DFT results

Compound; Symmetry; System; experiment; Method; Remark; Result
SrWF₆; P1̄; -; -; r2SCAN+U; -; "single-crystal elastic constant C11 69.8 GPa; single-crystal elastic constant C12 20.4 GPa; single-crystal elastic constant C13 18.8 GPa; single-crystal elastic constant C22 62.9 GPa; single-crystal elastic constant C23 46.2 GPa; single-crystal elastic constant C33 66.4 GPa"
Rh₃Pd; P4/mmm; -; -; r²SCAN; -; "width of the energy range where the principal components of Re ε differ in sign 0.00 eV; average interband ε₂ between 800 and 2500 nm 91"
FeTi3Sb2(PO4)6; R3; -; -; r2SCAN+U; -; net magnetization 0.2 μB/atom
CaMnCr4Se8; F-43m; -1% uniaxial strain along [111]; -; HISS; -; average volume per atom 23 Å^3/atom
Li₈CdTl₃; Cm; -; -; r²SCAN; -; net magnetization 0.0 μB/atom
Ba₂SnS₄; P2₁/c; -; -; r2SCAN+rVV10; -; "n-type DOS effective mass 0.50 m0; effective density of states in the conduction band at room temperature 8.9e+18 cm⁻³; energy separation to the next conduction band 0.27 eV; effective mass of holes 3.9 m0; hole DOS effective mass 5.4 m0; hole effective density of states (Nv) at room temperature 3.1e+20 cm⁻³"
La3CoAl2O9; P-3m1; -; -; r2SCAN+U; -; "convex hull distance ΔE_hull 3 meV atom⁻¹; calculated density 6.87 g/cm³"
Cu₅Ge₂; R3̄m; -; -; r²SCAN; -; "average net Bader charge per Cu atom 0.06 e; average net Bader charge per Ge atom -0.16 e"
MgCd3O4; Pmmm; In on Cd's site, site 2t at 0.5 0.5 0.24; -; HSE06; further charges may be stable; "(+/0) defect level above the top of the valence band 1.29 eV; (+/0) defect level below the bottom of the conduction band 0.00 eV"
Sc₂MnCuC; P4/mmm; -; -; r²SCAN; -; average volume per atom 16 Å^3/atom
FrV(SO₄)₂; P3̄; -; -; r2SCAN+U; -; net magnetization 0.2 μB/atom
skutterudite SrRu₄Sb₁₂; -; (211) facet, outermost layer Sb, subsurface SrRu₂ and, on the other side, outermost layer Sb, subsurface Sb and Sb; -; r²SCAN; -; "averaged surface energy E_surf 1.07 J/m2; mean tensile surface stress averaged over in-plane directions 0.3 N/m"
C₂₂H₈S₆; P1̄; at 1 GPa; -; HSE06+D3; doubtful: the cell isn't fully relaxed; calculated VBM–CBM gap 1.5 eV
NaAgRhCl₆; P3̄1c; -; -; r²SCAN; -; "average net Bader charge per Na atom 0.87 e; average net Bader charge per Ag atom 0.77 e; average net Bader charge per Rh atom 1.12 e; average net Bader charge per Cl atom -0.46 e"
RuRhPt₂Al₄; P4mm; -; -; PET-OMat-S (machine-learned potential); -; lowest q = 0 optical phonon frequency ν_opt (minus sign if imaginary) 68.77 cm-1
gray As; R3̄m; -; Young's modulus = 75.8 GPa, density = 5.73 g/cm³ (gray arsenic (α)), bulk modulus = 41.2 GPa (single crystal, single-crystal X-ray diffraction in helium at room temperature); r2SCAN+rVV10; -; "modulus of rigidity 28.7 GPa; modulus of elasticity 70.5 GPa; Poisson coefficient 0.23; calculated density 5.67 g/cm³; bulk modulus 27.9 GPa; universal elastic anisotropy index 5.7"
CuSeO₄; C2/c; -; -; r2SCAN shifted to the HSE06 gap; -; "refractive index along the b axis at 589 nm 1.70; 589 nm refractive index for polarization 41° off the c-axis 1.79; RI at 589 nm (vibration direction 35° from a) 1.84"
Cs₈Au₃Cl₄; C2/m; -; -; r2SCAN+rVV10; -; average volume per atom 47 Å^3/atom
Zr₂Be₁₇; R3̄m; -; -; r²SCAN; -; "imaginary dielectric function ε_2 (interband only) at 3 eV 16; imaginary dielectric function ε_2 (interband only) at 5 eV 11"
NbCo₂Fe; P4/mmm; -; -; MS1; "not the ground state; doubtful: it includes the strain energy of another functional's geometry"; ΔH_f -0.2 eV atom⁻¹
CoAsS; Pmn2₁; -; -; r2SCAN + spin-orbit coupling; The undoped crystal's own electrons and holes change the coefficient by 10 μV/K or more up to 10¹⁹ per cm³ at 300 K, up to 10²⁰ at 600 K and up to 10²⁰ at 900 K, and the second set's often at heavier doping and lower temperature too. Those values hang on the gap, and on giving electrons and holes the same relaxation time. r2SCAN usually makes a gap too narrow. HSE06 gives these bands a gap of 0.78 eV; "carrier concentration n = p in the undoped material at room temperature 4.9e+18 cm⁻³; carrier concentration n = p in the undoped material at 600 K 3e+19 cm⁻³; carrier concentration n = p in the undoped material at 900 K 7.8e+19 cm⁻³"
EuRh₂P₂; I4/mmm; (001) facet, outermost layer P, subsurface 2 Rh; -; r²SCAN; -; vacuum work function 4.9 eV
Ca₂Al₂O₅; Fmmm; holes in the valence band; -; r2SCAN + spin-orbit coupling; -; "thermoelectric power (TEP) at 600 K with doping of 1e+18 per cubic centimetre 651 μV/K; thermoelectric power (TEP) at 600 K with doping of 1e+19 per cubic centimetre 452 μV/K; thermoelectric power (TEP) at 600 K with doping of 1e+20 per cubic centimetre 254 μV/K; thermoelectric power (TEP) at 600 K with doping of 1e+21 per cubic centimetre 74 μV/K"
C₂₆H₃₂F₂S₂; P1̄; -; -; r2SCAN+rVV10 shifted to the HSE06 gap; -; "refractive index in the long-wavelength limit 1.84; ε_∞ 3.40; 589 nm refractive index 1.97; long-wavelength refractive-index anisotropy 0.484; Δn at 589 nm 0.726; photon energy hν at the 1 per micron onset of direct absorption 2.99 eV"
Li2Ca3Al; P-3m1; -; -; r²SCAN; -; "bare intraband plasma frequency ħω_p 2.63 eV; minimum unscreened plasma energy over polarizations 2.57 eV; position of the lowest plasmon resonance 9.57 eV; quasi-static Q_LSPR (−ε_1/ε_2) at 633 nm 0.54; solar absorptivity of the opaque material 38 %; daylight transmittance of a 10 nm film 49 %"
Lu8Te; P-62m; -; -; r²SCAN; -; "Te-site V_zz -19.1 ×10²¹ V/m²; electric field gradient asymmetry η at the tellurium nucleus 0.00"
Cs₂K₂BeSb₂; R3̄m; -; -; r²SCAN; -; average volume per atom 46 Å^3/atom
K₂BaCr₂O₈; R3̄m; -; -; r2SCAN + spin-orbit coupling; -; "hole-band spin splitting 0.00 meV; spin-splitting coefficient α_VB 0.00 eV Å; conduction-band spin splitting 0.00 meV; CB spin-splitting coefficient α 0.00 eV Å"
Ba₃SrNb₂O₉; P6₃/m; -; -; r²SCAN; -; net magnetization 0.0 μB/atom
CoRh₅; Pmmm; -; -; r2SCAN + spin-orbit coupling; -; "m_L(Co) with spins along the c direction 0.095 μ_B; Co orbital moment for magnetization along the b axis 0.086 μ_B"
Ba₂Zn₆In; P3̄m1; -; -; r²SCAN; -; calculated density 6.26 g/cm³
CrPSe4; C2/m; at 600 K; -; r2SCAN+rVV10; -; "κ-weighted median phonon group velocity for transport along the least conductive direction 1.2 km/s; median τ of heat-carrying phonons along the direction of lowest κ 27 ps"